Benchmark for 1T-VSe2

Lattice constant a
- calculated, r2SCAN+D4: 3.409 Å
- calculated, PBEsol: 3.277 Å
- calculated, r2SCAN: 3.421 Å
- calculated, HSE06: 3.434 Å
- calculated, r2SCAN+D3(BJ): 3.401 Å
- calculated, SCAN: 3.405 Å
- calculated, r2SCAN+D3: 3.4 Å
- calculated, PBE0: 3.433 Å
- calculated, revPBE+D3: 3.275 Å
- calculated, vdW-DF3-opt2: 3.328 Å
- calculated, revTPSS: 3.313 Å
- calculated, LDA: 3.253 Å
- calculated, PBE: 3.341 Å
- calculated, r2SCAN-L: 3.427 Å
- lab: 3.353 Å (CdI2 type)
- lab: 3.355 Å (CdI2 type)
- lab: 3.356 Å (1T trigonal, powder X-ray diffraction)

Bulk modulus
- calculated, LDA: 53.1 GPa
- calculated, PBE0: 15.3 GPa
- calculated, vdW-DF2, Reuss's bound, as under hydrostatic pressure: 26.3 GPa
- calculated, vdW-DF-cx, Reuss's bound, as under hydrostatic pressure: 37.6 GPa
- calculated, revTPSS, Reuss's bound, as under hydrostatic pressure: 19.4 GPa
- calculated, PBEsol: 37.2 GPa
- calculated, rev-vdW-DF2, Reuss's bound, as under hydrostatic pressure: 35.7 GPa
- calculated, optB86b-vdW: 41 GPa
- calculated, PBE+D3, Reuss's bound, as under hydrostatic pressure: 40.2 GPa
- calculated, PBE+U: 13 GPa
- calculated, revTPSS: 28.1 GPa
- calculated, vdW-DF-cx: 44.4 GPa
- calculated, PBE+D3: 46.2 GPa
- calculated, optB86b-vdW, Reuss's bound, as under hydrostatic pressure: 35.3 GPa
- lab: 46.5 GPa (1T trigonal, 300 K, high-pressure powder x-ray diffraction)

Lattice constant c
- calculated, LDA: 5.937 Å
- calculated, PBE: 7.054 Å
- calculated, r2SCANh: 6.43 Å
- calculated, revPBE+D3: 5.777 Å
- calculated, HSE06: 6.877 Å
- calculated, r2SCAN+rVV10: 6.122 Å
- calculated, r2SCAN: 6.388 Å
- calculated, LAK: 6.471 Å
- calculated, PBEsol: 6.176 Å
- calculated, r2SCAN-L: 6.368 Å
- calculated, r2SCAN+D4: 6.182 Å
- calculated, r2SCAN+D3: 6.085 Å
- calculated, PBE+D3: 5.992 Å
- calculated, PBE0: 6.998 Å
- lab: 6.09 Å (1T)